DFT results

WC run on tetragonal Al2Ir (space group P4/mmm) finished: density of electronic states g(E) within roughly 0.2 eV on either side of the Fermi level = 0.330 states/eV per atom, Fermi-surface average of vF = 8.314 10⁵ m/s
DFT (r2SCAN) run on hexagonal Cu2Li (space group P6/mmm) finished: density of electronic states g(E) within roughly 0.2 eV on either side of the Fermi level = 0.266 states/eV per atom, Fermi-surface average of vF = 10.39 10⁵ m/s, GH = 23.14 GPa, Hill-averaged Young's modulus = 63.71 GPa, elastic tensor component C11 = 155.4 GPa, elastic tensor component C12 = 75.89 GPa
DFT (r2SCAN) run on Mg2Zn (space group Fm-3m) finished: density of electronic states g(E) within roughly 0.2 eV on either side of the Fermi level = 0.461 states/eV per atom, Fermi-surface average of vF = 9.583 10⁵ m/s, isotropically averaged Drude plasma energy = 7.479 eV, ⟨ρλ⟩ (orientational average) = 9.280 10⁻¹⁶ Ω m²
DFT (PBE) run on tetragonal Dy2O2Te (space group I4/mmm), +1.5% biaxial strain in the (001) plane finished: density of electronic states g(E) within roughly 0.2 eV on either side of the Fermi level = 2.583 states/eV per atom, spin polarization near the Fermi level = -94.53 %, max. atomic spin moment ms = 4.734 Bohr magnetons, elastic strain energy = 4.444 meV per atom, average in-plane normal stress (+ tensile, − compressive) = 2.430 GPa
LDA (VWN) run on hexagonal LaS (space group P63/mmc) (remark: doubtful) finished: density of electronic states g(E) within roughly 0.2 eV on either side of the Fermi level = 0.714 states/eV per atom
optB86b-vdW run on Nb (space group Im-3m), +0.75% biaxial strain in the (001) plane finished: density of electronic states g(E) within roughly 0.2 eV on either side of the Fermi level = 1.514 states/eV per atom, Fermi-surface average of vF = 5.594 10⁵ m/s, isotropically averaged Drude plasma energy = 9.328 eV, intraband plasma frequency ωp (E ∥ ab) = 9.275 eV, c-axis Drude plasma frequency = 9.432 eV, ⟨ρλ⟩ (orientational average) = 3.849 10⁻¹⁶ Ω m² [lab value: unstrained Nb (Im-3m): plasma energy 7.21 eV (from infrared Drude fit, optical), plasma energy 7.91 eV (from infrared Drude fit, optical), product of resistivity and mean free path 3.72 10⁻¹⁶ Ω m² (the material constant of Mayadas et al.)]
MS2 run on TiNi2Sn (space group Fm-3m), on the lattice of ScNi2Sn finished: density of electronic states g(E) within roughly 0.2 eV on either side of the Fermi level = 0.640 states/eV per atom, Fermi-surface average of vF = 3.461 10⁵ m/s, max. atomic spin moment ms = 0.000 Bohr magnetons
BLYP run on rock salt ZrC (space group Fm-3m) finished: density of electronic states g(E) within roughly 0.2 eV on either side of the Fermi level = 0.152 states/eV per atom, Fermi-surface average of vF = 5.544 10⁵ m/s, isotropically averaged Drude plasma energy = 3.033 eV, ⟨ρλ⟩ (orientational average) = 33.86 10⁻¹⁶ Ω m²
DFT (PBE) run on B2 AuZn (space group Pm-3m) finished: density of electronic states g(E) within roughly 0.2 eV on either side of the Fermi level = 0.237 states/eV per atom, Fermi-surface average of vF = 14.93 10⁵ m/s
DFT (r2SCAN) run on CsCl-type GaRu finished: density of electronic states g(E) within roughly 0.2 eV on either side of the Fermi level = 0.850 states/eV per atom, Fermi-surface average of vF = 4.975 10⁵ m/s, isotropically averaged Drude plasma energy = 7.585 eV, ⟨ρλ⟩ (orientational average) = 5.849 10⁻¹⁶ Ω m²
RPBE+SOC run on kotulskite (PdTe) (space group P63/mmc), +1.5% biaxial strain in the (0001) plane finished: density of electronic states g(E) within roughly 0.2 eV on either side of the Fermi level = 0.522 states/eV per atom, Fermi-surface average of vF = 5.480 10⁵ m/s
DFT (r2SCAN) run on Cr, (111) film, about 11 Å thick, with Mn for the outermost Cr finished: density of electronic states g(E) within roughly 0.2 eV on either side of the Fermi level = 0.734 states/eV per atom
DFT (PBEsol) run on RuCuAl2 (space group P4/mmm) finished: density of electronic states g(E) within roughly 0.2 eV on either side of the Fermi level = 0.303 states/eV per atom, Fermi-surface average of vF = 6.527 10⁵ m/s, GH = 91.31 GPa, Hill-averaged Young's modulus = 232.7 GPa, elastic tensor component C11 = 267.5 GPa, elastic tensor component C12 = 127.2 GPa
PBEsol+SOC run on hexagonal NbC (space group P-6m2), on the lattice of NbN finished: density of electronic states g(E) within roughly 0.2 eV on either side of the Fermi level = 0.716 states/eV per atom, Fermi-surface average of vF = 4.126 10⁵ m/s
DFT (r2SCAN) run on trigonal Al2CuAg (space group P3m1) (remark: doubtful) finished: density of electronic states g(E) within roughly 0.2 eV on either side of the Fermi level = 0.251 states/eV per atom
DFT-LDA run on fluorite-type LaH2 finished: density of electronic states g(E) within roughly 0.2 eV on either side of the Fermi level = 0.314 states/eV per atom, Fermi-surface average of vF = 5.121 10⁵ m/s